DFT results

With DFT (PBE), we obtain for the (100) surface of Ni2GeSi (Pmn21) (6.8 Å film) a WF of 4.60 eV.
With r²SCAN+rVV10, we obtain for Rb3(CO3)F (R-3c) a formation energy from the elements of -2.17 eV/atom.
With DFT (PBE), we obtain for EuRu$_{2}$P$_{2}$ (I4/mmm, tetragonal) an incompressibility of 77 GPa.
Calculations on GeBrF$_{5}$ (C2/c, monoclinic) with r²SCAN+rVV10 yield a theoretical density of 3.67 g/cc, a decomposition energy (negative if stable) of 61 meV atom⁻¹ and a cohesive energy (E$_{coh}$) of 3.38 eV/atom.
With r²SCAN+D3(BJ), we obtain for a two-dimensional crystal of MoSSe (P3m1, trigonal) (2 layers) a cleavage energy E$_{cl}$ of 0.47 J/m2.
Calculations on B2PSb (R3m) (-3% uniaxial strain along [0001]) with MACE-MPA-0 (machine-learned potential) yield a strain energy of 8.786 meV atom⁻¹ and a σ$_{uniaxial}$ (tensile > 0) of -6.191 GPa.
With DFT (PBE), we obtain for Nb$_{2}$RuIr (I4/mmm, tetragonal) a theoretical density of 12.40 g/cc, a cohesive energy (E$_{coh}$) of 7.35 eV/atom and a total density of states (TDOS) at E$_{F}$ of 1.05 per eV per atom.
With DFT (r2SCAN), we obtain for Ra3BaSi2O4 (P21/m) a formation energy from the elements of -2.30 eV/atom.
With DFT (PBEsol), we obtain for MgGeAs$_{2}$ (magnesium germanium arsenide) (I$\bar{4}$2d, tetragonal) a lowest ω$_{opt}$(Γ) (< 0 if imaginary) of 62.50 cm⁻¹, a lattice thermal conductivity at 300 K, averaged over x, y and z of 8.916 W/m-K, a κ$_{ph}$(300 K) perpendicular to the c axis of 8.798 W/m-K, a lattice thermal conductivity in the c direction at 300 K of 9.152 W/m-K and a directionally averaged lattice thermal conductivity at 300 K without isotope scattering of 9.051 W/m-K.
Calculations on SrPb2(PF6)F5 (P1) with DFT (LDA) yield a calculated minimum direct band gap of 4.87 eV.
With DFT (PBEsol), we obtain for dolomite CaMgC$_{2}$O$_{6}$ (R$\bar{3}$, rhombohedral) (at 8 GPa) an isotropic shear modulus μ (Hill approximation) of 51.74 GPa, an E$_{VRH}$ of 137.4 GPa, an elastic modulus C$_{11}$ of 262.3 GPa, an elastic modulus C$_{12}$ of 106.1 GPa and an elastic modulus C$_{13}$ of 96.27 GPa. Experimentally, CaMgC2O6 (R-3) at ambient pressure has a C11 of 206 GPa (Brillouin scattering). Experimentally, CaMgC2O6 (dolomite, R-3) at ambient pressure has a shear modulus of 45 GPa (isotropic polycrystal average), a Young's modulus of 116.6 GPa, a C12 of 71 GPa and a C13 of 57.4 GPa.
Calculations on KGe$_{5}$As$_{5}$P$_{2}$ (Pmc2$_{1}$, orthorhombic) with r²SCAN+rVV10 yield a theoretical density of 3.85 g/cc, a decomposition energy (negative if stable) of 26 meV atom⁻¹ and a cohesive energy (E$_{coh}$) of 3.50 eV/atom.
Calculations on rocksalt lead(II) selenide (Fm$\bar{3}$m, cubic) (+3.6% uniaxial strain along [001]) with DFT (r2SCAN) yield a mean atomic volume of 30.2 Å³ per atom. In the lab, unstrained PbSe (Fm-3m) shows a volume of 28.45 Å³/atom (120 K, diffraction).
With DFT (r2SCAN), we obtain for Zr2Ni2In (P4/mbm) a theoretical density of 8.04 g/cc, a decomposition energy (negative if stable) of -73 meV atom⁻¹, a cohesive energy (E$_{coh}$) of 5.16 eV/atom and a total density of states (TDOS) at E$_{F}$ of 0.56 per eV per atom.
With PBEsol, we obtain for Si: silicon with 2 Si and 1 Sn added, structure 136142 a ΔE vs. initial structure of -1.94 eV.
With optB88-vdW, we obtain for AlBN$_{2}$ (P$\bar{4}$m2, tetragonal) (+2% biaxial strain in the (110) plane, other dimensions held) a hole eff. mass (directional harmonic avg.) of 0.703 m_e, a strain energy of 11.82 meV atom⁻¹ and an avg. in-plane stress (+ = tension) of 11.38 GPa.